Computed values

| Crystal | Space group | System | Theory | Remark | Result | measured |
|---|---|---|---|---|---|---|
| amorphous B66Ba17Si17 oxide | - | - | r²SCAN with HSE06's shift | a learned potential made the glass | theoretical Tauc band gap 6.956 eV; n (λ = 633 nm) 1.579 | - |
| Sr₂Cu₂TeO₆Br₂ | P2₁/c, No. 14 | - | r²SCAN+U | - | Cu quadrupolar coupling constant CQ (absolute value) 78.8 MHz; maximum copper nuclear quadrupole resonance (NQR) frequency 39.5 MHz; electric field gradient Vzz at Te 7.26 ×10²¹ V/m²; tellurium electric field gradient (EFG) asymmetry parameter 0.61; electric field gradient Vzz at Br 4.83 ×10²¹ V/m²; bromine electric field gradient (EFG) asymmetry parameter 0.64 | - |
| C₁₂H₈N₄S₄Zn | C2/c, No. 15 | - | r²SCAN+rVV10 shifted to the HSE06 gap | - | n (λ = 589 nm, E nearly ⊥ ab) 1.86; real part of the refractive index for E ∥ b at 589 nm 1.87; principal refractive index at 589 nm (7° from a) 2.05 | - |
| Ti₃Ir₂CuGa₂Al | Amm2, No. 38 | - | WC | - | theoretical band gap Eg 0.0 eV | - |
| VMo₇Ge₆Si₁₀ | Pmma, No. 51 | - | r2SCAN | - | V/N 14 Å³ per atom | - |
| CuZnPtO₄ | Imma, No. 74 | at 600 K | r2SCAN | - | cubic-to-harmonic force ratio in percent at classical thermal displacements 21; percentage of the inverse lifetime of heat-carrying phonons due to four-phonon collisions 10; coherences' conductivity κC as a percentage of total lattice thermal conductivity 3 | - |
| Rb₂K₂HgSb₂ | R3̄m, No. 166 | at 300 K | r²SCAN+rVV10 | - | cubic-to-harmonic force ratio in percent at classical thermal displacements 30; percentage of the inverse lifetime of heat-carrying phonons due to four-phonon collisions 14; coherences' conductivity κC as a percentage of total lattice thermal conductivity 8 | - |
| La₃PdSn₃ | C2/m, No. 12 | - | r2SCAN | - | Sn 5s electron count per atom (filled states) 1.3; centroid of the occupied Sn 5s PDOS (EF = 0) -7.39 eV; Sn 5p electron count per atom (filled states) 2.8; centroid of the occupied Sn 5p PDOS (EF = 0) -2.12 eV | - |
| Ba₂CmF₈ | C2/m, No. 12 | - | r2SCAN | - | energy above the hull (EAH) 0.0 meV atom⁻¹; E_coh 5.25 eV/atom; volumetric mass density 6.48 g/cm3; total magnetic moment 6 μB per formula unit; ΔHf (incl. SOC) -3.919 eV/atom | - |
| a-Ta₀.₉Er₀.₁O₂.₄ on top of GaN | - | - | r2SCAN | a learned potential made the glass | dielectric film density 7.210 g/cm3; optical dielectric constant of the insulator 3.895 | - |
| YCu₂Al₂ | I4/mmm, No. 139 | - | r2SCAN | - | interband contribution to ε2 at 0.5 eV 34; interband contribution to ε2 at 0.75 eV 32; interband contribution to ε2 at 1 eV 30; interband contribution to ε2 at 1.25 eV 25; interband contribution to ε2 at 1.5 eV 14; interband contribution to ε2 at 2 eV 10 | - |
| GdMgPt | P-62m | 155Gd Mössbauer spectrum | r2SCAN | - | Gd isomer shift relative to the SmPd₃ source 0.19 mm/s; signed quadrupole coupling constant (QCC) of Gd 1.89 mm/s; electric field gradient Vzz at Gd 4.28 ×10²¹ V/m²; gadolinium electric field gradient (EFG) asymmetry parameter 0.38 | - |
| C₁₄H₁₄Cl₂CuN₂O | P2₁, No. 4 | - | r²SCAN+rVV10 | - | C 2p electron count per atom (filled states) 2.8; band center ε_2p − E_VBM of occupied C states -5.17 eV; O 2p electron count per atom (filled states) 5.0; band center ε_2p − E_VBM of occupied O states -5.42 eV; Cl 3p electron count per atom (filled states) 5.6; band center ε_3p − E_VBM of occupied Cl states -1.75 eV | - |
| Li2GdTmF8 | I-4 | - | r2SCAN | 4f levels left out | energy above the hull (EAH) 3 meV atom⁻¹; volumetric mass density 5.73 g/cm3; total magnetization excluding the 4f moments of thulium 7 μB per formula unit | - |
| PdSCl₄ | C2/c, No. 15 | - | r²SCAN+rVV10 shifted to the HSE06 gap | - | theoretical offset of the absorption onset above the band gap 0.06 eV; optical absorption edge at 10 μm⁻¹ (direct transitions only) 4.65 eV; direct-transition absorption coefficient α(589 nm) 6.2 per μm; ideal solar cell efficiency η (thickness L = 0.5 μm, direct absorption) 25.7 % | - |
| Pt3Si2 | P-3m1 | - | PBEsol | - | out-of-plane (c-axis) ρλ product 12.29 10⁻¹⁶ Ω m² | - |
| YCu2 | Imma | - | r2SCAN | - | V/N 18 Å³ per atom | volume = 18.07 Å³/atom (diffraction) |
| Sc₄Bi₂SbTe | P2/m, No. 10 | - | r²SCAN+rVV10 | - | density of states at the Fermi level with spin-orbit coupling 0.33 per eV per atom | - |
| C-type Y₂O₃ | - | Si-vacancy pair (Si_Y–v_Y) | HSE06 | Si_Y–v_Y(+2) can rearrange into a lower defect; the host may rearrange around Si_Y–v_Y(+2); a lower state of Si_Y–v_Y(+2) may be missing; the host may rearrange around Si_Y–v_Y(+1) | (2+/1+) CTL above the VBM 0.77 eV; (2+/1+) CTL below the CBM 4.89 eV | - |
| La₂CoB₁₀ | Pbam, No. 55 | - | r2SCAN | - | elastic modulus c11 394 GPa; elastic modulus c12 114 GPa; elastic modulus c13 51.5 GPa; elastic modulus c22 399 GPa; elastic modulus c23 49.6 GPa; elastic modulus c33 480 GPa | - |
| wolframite-type MgMoO₄ | - | - | r2SCAN | - | density of states effective mass for electrons 2.2 m_e; effective density of states in the conduction band at 300 K 7.9e+19 cm^-3; energy difference between the first and second conduction bands 0.36 eV; effective mass (holes) 2.9 m_e; valence-band density-of-states effective mass 4.6 m_e; NV (300 K) 2.5e+20 cm^-3 | - |
| MgMnTi₂O₆ | R3, No. 146 | - | r²SCAN+U | - | ΔEf -3.0 eV/atom | - |
| Mg₃Pt₄Cu | P4/mmm, No. 123 | - | r2SCAN | - | N(EF) 0.24 per eV per atom | - |
| FePdPt₂ | R3m, No. 160 | - | r2SCAN | - | free-carrier plasma energy without interband screening 6.51 eV; lowest of the three principal unscreened plasma energies 4.03 eV; plasmonic quality factor −ε1/ε2 at 633 nm 0.53; solar absorptance αs (opaque) 29 %; T_vis of a 10 nm film 20 %; spectral width of the hyperbolic regime 0.00 eV | - |
| BiPdS | P2₁3, No. 198 | - | r2SCAN | - | interband contribution to ε2 at 3 eV 17; interband contribution to ε2 at 5 eV 6.3 | - |
| Cs₃TlBr₄ | P2/c, No. 13 | - | r²SCAN + SOC | - | spin-orbit-induced spin splitting in the valence band 0.00 meV; α (VB spin splitting) 0.00 eV Å; conduction-band spin splitting 0.00 meV; k-linear conduction-band spin-splitting coefficient 0.00 eV Å | - |
| YRhC2 | Amm2 | - | r2SCAN | - | free-carrier plasma energy without interband screening 2.51 eV; lowest of the three principal unscreened plasma energies 2.19 eV; lowest bulk plasmon energy 12.05 eV; solar absorptance αs (opaque) 57 %; spectral width of the hyperbolic regime 0.62 eV | - |
| Fe₂(TeO₃)₃ | Pnma, No. 62 | - | r²SCAN+U | - | first-neighbor distance r(Te–O) 1.91 Å; first-neighbor distance r(Fe–O) 1.99 Å | - |
| Ba₂Au₆AlBi | R3̄m, No. 166 | - | r2SCAN | - | Bi 6s electron count per atom (filled states) 1.9; centroid of the occupied Bi 6s PDOS (EF = 0) -10.89 eV; Bi 6p electron count per atom (filled states) 3.8; centroid of the occupied Bi 6p PDOS (EF = 0) -2.82 eV | - |
| Pb3SnSe3Te | P4mm | (110) surface, 15.7 Å film | HSE06 | - | surface ionisation energy 4.2 eV | - |
| Hf₂PtS₃Se₃ | Cm, No. 8 | two-dimensional (2D) nanosheet, 2 layers | rVV10 | - | energy of cleavage 0.4 J m⁻² | - |
| farringtonite (Mg₃(PO₄)₂) | - | - | optB86b-vdW | - | ΔEf -2.8 eV/atom | formation enthalpy = -3780.7 kJ/mol (farringtonite, 298 K) |